* ZnCuPd [Cmmm, No. 65]: DFT-r2SCAN energy of formation -0.3 eV per atom
* LuIr2 [Fd-3m], (100) surface: DFT-r2SCAN work function 4.0 eV
* α-germanium(II) telluride [R3m, No. 160], at 0.5 GPa: SCAN calculated band gap 0.4 eV [expt.: GeTe (R3m) at ambient pressure: optical gap 0.8 eV (crystalline, approximate absorption edge, probably Burstein-shifted above the true gap)]
* GaInN2 [R-3m]: WC calculated band gap 0.3 eV [expt.: In0.5Ga0.5N (alloy, wurtzite, P63mc): band gap 1.75 eV (film, 295 K, optical absorption)]
* quartz (silicon(IV) oxide) [P3221, No. 154]: DFT-HSE06 calculated smallest direct gap 7.864 eV [expt.: SiO2 (P42/mnm): optical gap 8.75 eV (single crystal, 290 K, optical absorption threshold)]
* potassium bromoplatinite [P4/mmm, No. 123]: DFT-r2SCAN density 4.13 g/cm³, energy above competing phases 12 meV/atom, cohesive energy 3.12 eV/atom
* hexagonal InFeO3 [P63/mmc, No. 194]: r2SCAN+U density 6.14 g/cm³, energy above competing phases 12 meV/atom
* GdAgSb2 [P4/nmm]: DFT-r2SCAN density 8.47 g/cm³, energy above competing phases -33 meV/atom, cohesive energy 3.70 eV/atom, states at Fermi level 0.21 per eV per atom